compound & symmetry & method & atomic volume [Å³ per atom] & observed \\
\hline
SrAgP & P63/mmc & SCAN+rVV10 & 23 & volume = 23.09 Å³/atom (diffraction) \\